First-principles data

ordered CdSe0.25S0.75 (space group R3m) by r2SCAN+rVV10 => vibrational entropy at 50 K 14.4 J/(mol K), vibrational entropy at 100 K 31.6 J/(mol K), vibrational entropy at 200 K 58.2 J/(mol K), vibrational entropy at 298 K 76.2 J/(mol K), vibrational entropy at 600 K 109.8 J/(mol K), vibrational entropy at 1000 K 135.0 J/(mol K)
Sr2Pd3CuAl4 (space group P-4m2) by r²SCAN => energy above the ground-state hull 42 meV atom⁻¹, crystal binding energy relative to isolated atoms 4.05 eV/atom, D(EF) 0.51 per eV per atom, band-structure Sommerfeld coefficient γ_band 12.1 mJ/(mol K²), density 5.56 g cm⁻³
GdNi2Ir3 (space group P6/mmm) by r²SCAN => energy above the ground-state hull 3 meV atom⁻¹, crystal binding energy relative to isolated atoms 6.21 eV/atom, D(EF) 0.77 per eV per atom, band-structure Sommerfeld coefficient γ_band 10.92 mJ/(mol K²), density 15.01 g cm⁻³, formation energy with SOC -0.446 eV/atom
Sr2FeVO6 (space group P4/mmm) by r2SCAN+U => energy above the ground-state hull 96 meV atom⁻¹, D(EF) 0.10 per eV per atom, band-structure Sommerfeld coefficient γ_band 2.5 mJ/(mol K²), density 5.39 g cm⁻³
Pd12Te (space group P-1) by r²SCAN => energy above the ground-state hull 17 meV atom⁻¹, crystal binding energy relative to isolated atoms 4.04 eV/atom, D(EF) 1.09 per eV per atom, band-structure Sommerfeld coefficient γ_band 33.3 mJ/(mol K²), density 11.59 g cm⁻³, formation energy with SOC -0.076 eV/atom
HfZr2Fe2Pd2As4 (space group Pm) by r²SCAN => energy above the ground-state hull 53 meV atom⁻¹, crystal binding energy relative to isolated atoms 5.01 eV/atom, D(EF) 0.17 per eV per atom, band-structure Sommerfeld coefficient γ_band 4.4 mJ/(mol K²), density 8.50 g cm⁻³, formation energy with SOC -0.762 eV/atom
ordered Hf0.5Ti1.5SnC (space group P3m1) by r²SCAN => energy above the ground-state hull 16 meV atom⁻¹, crystal binding energy relative to isolated atoms 6.06 eV/atom, D(EF) 0.44 per eV per atom, band-structure Sommerfeld coefficient γ_band 4.16 mJ/(mol K²), density 7.81 g cm⁻³, formation energy with SOC -0.793 eV/atom
D022 VPt3 by r²SCAN => energy above the ground-state hull 0.0 meV atom⁻¹, crystal binding energy relative to isolated atoms 5.95 eV/atom, D(EF) 0.72 per eV per atom, band-structure Sommerfeld coefficient γ_band 6.80 mJ/(mol K²), density 17.93 g cm⁻³, formation energy with SOC -0.504 eV/atom; vs measured: formation enthalpy -110 kJ/mol (direct synthesis calorimetry at 1473 K)
CoCrSbO6 (space group P42nm) by r2SCAN+U => vibrational entropy at 50 K 3.6 J/(mol K), vibrational entropy at 100 K 20.7 J/(mol K), vibrational entropy at 200 K 74.7 J/(mol K), vibrational entropy at 298 K 129.6 J/(mol K), vibrational entropy at 600 K 257.4 J/(mol K), vibrational entropy at 1000 K 365.4 J/(mol K)
Ag2ZnAlS4 (space group I-4) by r²SCAN => energy above the ground-state hull 76 meV atom⁻¹, crystal binding energy relative to isolated atoms 3.48 eV/atom, D(EF) 0.79 per eV per atom, band-structure Sommerfeld coefficient γ_band 14.80 mJ/(mol K²), density 4.28 g cm⁻³
Sc5Zr4 (space group I4/mmm) by r²SCAN => energy above the ground-state hull 79 meV atom⁻¹, crystal binding energy relative to isolated atoms 4.70 eV/atom, D(EF) 1.27 per eV per atom, band-structure Sommerfeld coefficient γ_band 27.00 mJ/(mol K²), density 4.49 g cm⁻³
amorphous Fe-Nb-Si-P (16 at.% Nb, 16 at.% Si and 12 at.% P, balance Fe) by r²SCAN (remark: a learned potential made the glass) => vibrational entropy at room temperature 3.33 k_B per atom, energy of zero-point motion 41.2 meV atom⁻¹